First-principles data

compound, space group, case, method, remark, result, experimental value
VTa2Te6, C2/m, -, r²SCAN+rVV10, -, rigidity modulus 20.4 GPa; E 50.2 GPa; lateral contraction ratio ν 0.23; crystal density 7.89 g cm⁻³; bulk modulus 27.3 GPa; universal anisotropy index A^U 2.0, -
SnMn3, Fm-3m, -, r2SCAN, -, reflectance trough wavelength 410 nm; reflectivity at the dip 40 %, -
AlGa3N4, Pm, -, G0W0 with the Wannier-Mott model (from r²SCAN), -, lowest direct exciton energy (G0W0+BSE) 4.03 eV, -
Mn2Ca11N10, Cm, -, r2SCAN, -, magnetization 0.058 T, -
SrAlNbO5, C2/c, "(10-2) surface, ending in 2 O over SrAlNbO, from the bulk band edges", HSE06, -, surface ionization energy 7.73 eV, -
Li2KAs, Pmmn, -, r2SCAN, -, vibrational free energy F_vib at T = 50 K 40 meV atom⁻¹; vibrational free energy F_vib at T = 100 K 36 meV atom⁻¹; vibrational free energy F_vib at T = 200 K 19 meV atom⁻¹; vibrational free energy F_vib at T = 298 K -8 meV atom⁻¹; vibrational free energy F_vib at T = 600 K -132 meV atom⁻¹; vibrational free energy F_vib at T = 1000 K -354 meV atom⁻¹, -
ZnIn, P63/mmc, -, r2SCAN, -, number of electrons in occupied 3d states per Zn atom 9.9; DOS-weighted average of E − EF over occupied Zn 3d states -7.83 eV; number of electrons in occupied 5s states per In atom 1.5; DOS-weighted average of E − EF over occupied In 5s states -5.17 eV; number of electrons in occupied 5p states per In atom 2.4; DOS-weighted average of E − EF over occupied In 5p states -3.16 eV, -
NiCuSrF6, C2, -, r²SCAN+U, -, mean atomic volume 14.0 Å³/atom, -
InAu2AsSe4, P1, -, r2SCAN, -, bulk elastic modulus 17 GPa, -
Cd2Hg, I4/mmm, (110)-oriented surface, r²SCAN+rVV10, -, work function φ 3.99 eV, -
LaAcB2O6, C2/c, -, r2SCAN, -, distance between the nearest boron and oxygen atoms 1.37 Å; distance between the nearest lanthanum and oxygen atoms 2.42 Å; distance between the nearest actinium and oxygen atoms 2.58 Å, -
KHoP4O12, C2/c, at 600 K, r2SCAN, -, frequency at 50% cumulative lattice thermal conductivity 70 1/cm; frequency at 90% cumulative lattice thermal conductivity 743 1/cm, -
C8H14ClNO, P21, -, r²SCAN+rVV10, -, bulk elastic modulus 14 GPa, -
TlCu(SeO4)(OH), P21/m, -, r²SCAN+rVV10, without LO-TO splitting, highest-frequency Γ mode without LO–TO splitting 3641 1/cm, -
Nb6SrK2Cl18, R-3, -, r2SCAN, -, E_hull 0.0 meV atom⁻¹; atomization energy per atom 4.25 eV per atom; crystal density 3.39 g cm⁻³, -
Immm Sr2PdO3 (001) with a P42/mmc PtS (100) overlayer, -, -, r²SCAN+rVV10 with HSE06 band edges, -, Ev(film) - Ev(substrate) 0.47 eV; Ec(film) - Ec(substrate) 0.01 eV, -
Fe5B3, I4/mcm, "(101)-oriented surface, half a layer of B termination above Fe, B and Fe", r2SCAN, -, work function φ 4.59 eV, -
Tb3Si2S8I, C2/c, -, HSE06, 4f levels left out, computed E_gap 3.39 eV, -
trigonal yttrium oxyfluoride, -, Fe interstitial, HSE06, further charges may be stable, emission linewidth at 300 K for electron capture by the +2 charge state 0.67 eV, -
CdO, Fm-3m, -, r2SCAN, -, mean atomic volume 13.0 Å³/atom, volume 12.94 Å³/atom (diffraction)
FrYSe2O8, P-3, -, HSE06, -, computed Eg^dir 6.21 eV; computed SOC-corrected band gap 6.14 eV; computed smallest direct gap including spin–orbit coupling (SOC) 6.14 eV, -
Y6CrO12, R-3, -, r²SCAN shifted to the HSE06 gap, -, refractive index extrapolated to infinite wavelength 2.42; electronic dielectric constant 5.84; n(589 nm) 2.80; Δn (long-wavelength limit) 0.022; birefringence Δn at 589 nm 0.286; direct absorption edge (α = 1 μm⁻¹) 1.93 eV, -
CuSiO3, Pmma, "double counting: following, bands: r2scan, kelvin: 600", r²SCAN+DMFT at 600 K with no U on the anions, -, magnetic-ion contribution to the states at the poorer edge of the DMFT gap (0 if there is no gap or a wide band sets it) 38 %, -
sillimanite (Al2SiO5), Pnma, at 600 K, r2SCAN, -, frequency at 50% cumulative lattice thermal conductivity 116 1/cm; frequency at 90% cumulative lattice thermal conductivity 389 1/cm, -